Computed values

Crystal  Space group  Case  measured  Method  Remark  Result
BaSrZrTiO₆  F4̄3m, no. 216  uniaxially strained by +4.5% along [001]  -  r2SCAN meta-GGA  -  volume per atom 13.8 Å3/atom
B3NP2  P3m1  -  -  PET-OMat-S (machine-learned potential)  -  frequency of the lowest Γ-point optical mode (negative values denote imaginary frequencies) 200.7 cm-1
Ca₄RhPt  C2/c, no. 15  -  -  r2SCAN meta-GGA  -  spectral width of the indefinite-permittivity range 0.00 eV; interband ε2 averaged over 800–2500 nm 29
DyCuGe  P6₃mc, no. 186  -  -  RPBE  -  volume per atom 19.7 Å3/atom
fluorite-type PtSn₂  -  biaxially strained by +0.75% in the (111) plane  unstrained PtSn2 (Fm-3m): volume 22.19 Å³/atom (diffraction)  HSE06 hybrid DFT  -  volume per atom 22.7 Å3/atom
AuIn₃O₆  P1̄, no. 2  -  -  r2SCAN meta-GGA  -  work of adhesion Wad on Ag(111) (r2SCAN) 0.71 J/m^2; γ_int with Ag(111) (r2SCAN) 0.97 J/m^2; r2SCAN wetting ratio with Ag(111) 0.39
HfVO4  I41md  (100) surface, ending in O over O and Hf2V2O4  -  r2SCAN+U  -  E_surf 0.62 J/m^2
BaAuSb  P6̄m2, no. 187  -  -  r2SCAN+rVV10  -  Ba-site Vzz -3.82 ×10²¹ V/m²; barium electric field gradient (EFG) asymmetry parameter 0.00; Ba NQCC (absolute value) 21.8 MHz; highest pure quadrupole resonance frequency of barium 10.9 MHz; Sb-site Vzz -24.8 ×10²¹ V/m²; antimony electric field gradient (EFG) asymmetry parameter 0.00
YIn₇  Fm3̄m, no. 225  -  -  r2SCAN meta-GGA  -  ε′(633 nm) -29; imaginary part of the dielectric constant at a wavelength of 633 nm 20
LaPtCu₂Ga₂  Cmmm, no. 65  -  -  r2SCAN meta-GGA  -  lanthanum electric field gradient (EFG) asymmetry parameter 0.94; La NQCC (absolute value) 13.7 MHz; highest pure quadrupole resonance frequency of lanthanum 2.65 MHz; Cu-site Vzz -1.37 ×10²¹ V/m²
Ba₃In₄Bi₄  Immm, no. 71  -  -  r2SCAN+rVV10  -  magnetic moment 0.00 μB per atom
Na2MnSiO4  Pc  -  -  r2SCAN+U and HSE06  -  largest thickness-shear coupling k² 17.9 %; maximum e31,f 0.87 C m⁻²; maximum energy harvesting figure of merit 12.8 GPa
Y₃CuAl₅  P6̄2m, no. 189  -  -  r2SCAN meta-GGA  -  bare conduction-electron plasma energy Ep 3.33 eV; lowest principal unscreened plasma frequency 2.89 eV; position of the lowest plasmon resonance 14.25 eV; solar-weighted absorptance of an optically thick sample 44 %; T_vis of a 10 nm film 21 %; spectral width of the indefinite-permittivity range 0.00 eV
CsPb₃Cl₇  C2/m, no. 12  -  -  r2SCAN+rVV10  -  formation energy from the elements -1.59 eV atom⁻¹
NbFe₄Pt  F4̄3m, no. 216  -  -  r2SCAN meta-GGA  -  volume-normalised absorption cross-section of a small spherical particle in water over 400–700 nm 12 μm²/μm³; volume-normalised absorption cross-section of a small spherical particle in water over 700–1350 nm 3.6 μm²/μm³
CoGaAl₂  Cmcm, no. 63  -  -  DFT (PBEsol)  -  frequency of the lowest Γ-point optical mode (negative values denote imaginary frequencies) 94.43 cm-1; EPC constant λ 0.284; electron MFP at 300 K 8.969 nm
potassium blue bronze (K₃Mo₁₀O₃₀)  -  -  -  r2SCAN0  -  magnetic moment 0.02 μB per atom
Sc2Te3  P21/m  -  -  r2SCAN + spin-orbit coupling  The undoped crystal's own electrons and holes change the coefficient by 10 μV/K or more up to 10¹⁸ per cm³ at 300 K, up to 10¹⁹ at 600 K and up to 10²⁰ at 900 K, and the second set's often at heavier doping and lower temperature too. Those values hang on the gap, and on giving electrons and holes the same relaxation time. r2SCAN usually makes a gap too narrow. HSE06 gives these bands a gap of 0.56 eV  lowest principal conductivity over scattering time at 300 K without doping 0.020 ×10¹⁸ per Ω m s; lowest principal conductivity over scattering time at 600 K without doping 0.55 ×10¹⁸ per Ω m s; lowest principal conductivity over scattering time at 900 K without doping 2.1 ×10¹⁸ per Ω m s
Rb8HBr3Cl4  R-3m  -  -  r2SCAN+rVV10  -  E_above_hull 19 meV per atom; cohesive energy (E_coh) 3.07 eV atom⁻¹; ρ 3.04 g/cm³
α-BaZrF₆  -  -  -  r2SCAN meta-GGA  -  C11 71.3 GPa; C12 41.1 GPa; C13 41.5 GPa; C22 61.0 GPa; C23 51.2 GPa; C33 86.5 GPa
ThNi₂Ge₂(102)  I4/mmm, no. 139  ISPIN = 1  -  r2SCAN meta-GGA  -  vacuum work function 3.78 eV
LaCo  P6₃/mmc, no. 194  -  -  r2SCAN meta-GGA  -  bulk elastic modulus 58 GPa
VO2Te  C2/m  -  -  r2SCAN+U  -  CIE 1976 lightness 81; a* value 0.00; b* 1; colour coordinate C* (CIELAB) 1
Cs3IO5  Cmcm  F on O's site, site 8g at 0.19 0.75 0.25  -  DD-RSH-CAM  -  (0/+1) charge transition level above the VBM 3.56 eV; (0/+1) charge transition level below the CBM 3.01 eV; (-1/0) charge transition level above the VBM 4.27 eV; (-1/0) charge transition level below the CBM 2.30 eV